Computed values

1. tetragonal RuPtAgAl<sub>6</sub> [P4mm]: PBEsol+DMFT electronic heat capacity coefficient γ 9.918 mJ/(mol K²)
2. NiCo4 [I4/m]: PBEsol+DMFT electronic heat capacity coefficient γ 77.85 mJ/(mol K²)
3. glassy Ge<sub>30</sub>Te<sub>22</sub>Se<sub>48</sub> (at.%): r2SCAN+rVV10 (remark: a learned potential made the glass) vibrational entropy at 300 K 5.08 k_B per atom, zero-point energy 25.9 meV/atom
4. monoclinic Ca<sub>2</sub>Rh<sub>2</sub>B [C2/c]: r²SCAN energy above hull 54 meV/atom, cohesive energy 4.74 eV/atom, states at Fermi level 0.30 per eV per atom, unenhanced Sommerfeld coefficient 3.50 mJ/(mol K²), density 5.41 g/cm³
5. trigonal LuCdAsSe [P3m1]: r2SCAN+rVV10, harmonic ratio of the lowest phonon gap's upper edge to its lower (1 if there is no gap) by r2SCAN 1, zero-point energy by r2SCAN 23.2 meV per atom, vibrational entropy at 298 K by r2SCAN 164.4 J/(mol K)
6. tetragonal SrYRh<sub>2</sub> [P4/mmm]: r²SCAN energy above hull 100 meV/atom, cohesive energy 4.70 eV/atom, states at Fermi level 0.41 per eV per atom, unenhanced Sommerfeld coefficient 3.92 mJ/(mol K²), density 7.37 g/cm³
7. orthorhombic strontium cobaltite (SrCoO<sub>3</sub>) [Pna2<sub>1</sub>]: r2SCAN+U isochoric heat capacity (50 K) 17.0 J/(mol K), isochoric heat capacity (100 K) 40.0 J/(mol K), isochoric heat capacity (200 K) 75.5 J/(mol K), isochoric heat capacity (298 K) 95.5 J/(mol K), isochoric heat capacity (600 K) 116.0 J/(mol K), isochoric heat capacity (1000 K) 121.5 J/(mol K)
8. hexagonal Ba<sub>2</sub>Mn<sub>2</sub>Sb<sub>2</sub>O [P6<sub>3</sub>/mmc]: r2SCAN+rVV10 vibrational entropy (50 K) 37.1 J/(mol K), vibrational entropy (100 K) 103.6 J/(mol K), vibrational entropy (200 K) 200.2 J/(mol K), vibrational entropy (298 K) 263.9 J/(mol K), vibrational entropy (600 K) 382.2 J/(mol K), vibrational entropy (1000 K) 470.4 J/(mol K)
9. Ti2PtPdGa2 [P-6m2], at 12 GPa: PBEsol+DMFT electronic heat capacity coefficient γ 9.738 mJ/(mol K²)
10. Heusler TaCo<sub>2</sub>Al: PBEsol+DMFT electronic heat capacity coefficient γ 20.092 mJ/(mol K²)
11. δ-yttrium disilicate (Y2Si2O7) [Pnma]: r²SCAN isochoric heat capacity (50 K) 23 J/(mol K), isochoric heat capacity (100 K) 74 J/(mol K), isochoric heat capacity (200 K) 146 J/(mol K), isochoric heat capacity (298 K) 188 J/(mol K), isochoric heat capacity (600 K) 242 J/(mol K), isochoric heat capacity (1000 K) 262 J/(mol K)
12. tetragonal CrNi<sub>9</sub>Ge<sub>2</sub> [P4/mmm]: r²SCAN energy above hull 18 meV/atom, cohesive energy 4.57 eV/atom, states at Fermi level 0.64 per eV per atom, unenhanced Sommerfeld coefficient 18.2 mJ/(mol K²), density 9.14 g/cm³
13. CeNbO4I [C2/m]: r²SCAN energy above hull 81 meV/atom, cohesive energy 6.11 eV/atom, states at Fermi level 0.65 per eV per atom, unenhanced Sommerfeld coefficient 10.78 mJ/(mol K²), density 5.16 g/cm³, formation energy with spin-orbit coupling -2.823 eV/atom
14. monoclinic ScAs<sub>3</sub>O<sub>9</sub> [Cc]: r²SCAN vibrational entropy (50 K) 22 J/(mol K), vibrational entropy (100 K) 70 J/(mol K), vibrational entropy (200 K) 170 J/(mol K), vibrational entropy (298 K) 254 J/(mol K), vibrational entropy (600 K) 438 J/(mol K), vibrational entropy (1000 K) 593 J/(mol K)
15. CsCl-type LiPd [Pm-3m]: r²SCAN energy above hull 23 meV/atom, cohesive energy 3.23 eV/atom, states at Fermi level 0.28 per eV per atom, unenhanced Sommerfeld coefficient 1.34 mJ/(mol K²), density 7.26 g/cm³
16. orthorhombic nickel monosilicide (NiSi) [Pmmn]: r2SCAN+DMFT at 600 K with a fixed double counting, paramagnetic paramagnet's gap by DMFT 0.0 eV, mass enhancement by DMFT 1.11, electronic heat capacity coefficient γ by DMFT, per formula unit 1.2 mJ/(mol K²), largest instantaneous local moment along one axis by DMFT 0.94 μB, paramagnet's largest lasting local moment along one axis by DMFT 0.02 μB [observed: NiSi (Pnma): band gap 0 eV (metallic, no gap), Sommerfeld coefficient 1.73 mJ/(mol K²)]